{"compound": "PtTe2Se2", "space_group": "C2/m", "method": "r2SCAN+rVV10", "volume [Å^3/atom]": 27.6}
{"compound": "Pd2Ga3", "space_group": "P6_3/mmc", "method": "rMS-RPBEl", "volume [Å^3/atom]": 17.1}
{"compound": "zincblende BeSe", "space_group": "F-43m", "system": "-1.5% equibiaxial strain in (001)", "method": "PBEsol", "volume [Å^3/atom]": 16.6}
{"compound": "Rh2Zn3Sn2", "space_group": "P6_3/mmc", "method": "r2SCAN", "volume [Å^3/atom]": 17.4}
{"compound": "LaIrGe", "space_group": "P4/nmm", "method": "r2SCAN+rVV10", "volume [Å^3/atom]": 21.8}
{"compound": "Ru2Pt7", "space_group": "P-31m", "method": "r2SCAN", "volume [Å^3/atom]": 14.9}
{"compound": "RbRhNpS3", "space_group": "P2_1/m", "method": "r2SCAN+rVV10", "volume [Å^3/atom]": 26.1}
{"compound": "MgCr4S8", "space_group": "F-43m", "method": "r2SCAN", "volume [Å^3/atom]": 18.8}
{"compound": "SnCGe2", "space_group": "P-4m2", "method": "PBEsol", "volume [Å^3/atom]": 19.2}
{"compound": "V2Mo4Ga3C3", "space_group": "C2/c", "method": "r2SCAN", "volume [Å^3/atom]": 12.7}
{"compound": "HfGeO4", "space_group": "I41/a", "system": "+2.4% biaxial strain in the (110) plane", "method": "r2SCAN", "volume [Å^3/atom]": 10.6, "experiment": "unstrained HfGeO4 (I41/a): volume 10.34 Å³/atom (diffraction)"}
{"compound": "CaMgIrSn", "space_group": "Cmc2_1", "method": "r2SCAN", "volume [Å^3/atom]": 21.9}
{"compound": "C11H8BrN3O", "space_group": "P-1", "system": "external pressure of 2 GPa", "method": "PET-OMat-S+D3(BJ) (machine-learned potential)", "volume [Å^3/atom]": 9.4, "experiment": "C11H8BrN3O (P-1) at ambient pressure: volume 10.80 Å³/atom (173 K, diffraction)"}
{"compound": "Y2CuGa5", "space_group": "I4mm", "method": "r2SCAN", "volume [Å^3/atom]": 19.1}
{"compound": "MnRhTiSe4", "space_group": "Cm", "method": "r2SCAN", "volume [Å^3/atom]": 19.8}
{"compound": "ordered Hf0.25Ti2.75N4", "space_group": "Pm", "method": "PBEsol", "volume [Å^3/atom]": 9.9}
{"compound": "Sr2CeS4", "space_group": "Pbam", "method": "r2SCAN+rVV10", "volume [Å^3/atom]": 26.7}
{"compound": "Ga3BN4", "space_group": "Cc", "method": "HSE06", "volume [Å^3/atom]": 10.4}
{"compound": "Bi8S3", "space_group": "R-3m", "method": "r2SCAN+rVV10", "volume [Å^3/atom]": 30.8}
{"compound": "Cu2GeTe3", "space_group": "Imm2", "method": "PET-OMAD-S (machine-learned potential)", "volume [Å^3/atom]": 26.4}
{"compound": "cubic CaZrF6", "space_group": "Fm-3m", "method": "SCAN", "volume [Å^3/atom]": 19.3}
{"compound": "Sc2TiInO6", "space_group": "R3", "system": "external pressure of 2 GPa", "method": "r2SCAN", "volume [Å^3/atom]": 11.7}
{"compound": "Sr2AuIn3", "space_group": "Cm", "method": "r2SCAN+SOC", "volume [Å^3/atom]": 28.0}
{"compound": "K4Eu2UGe4O16", "space_group": "P-1", "method": "r2SCAN", "volume [Å^3/atom]": 16.4, "experiment": "volume 16.24 Å³/atom (296 K, diffraction)"}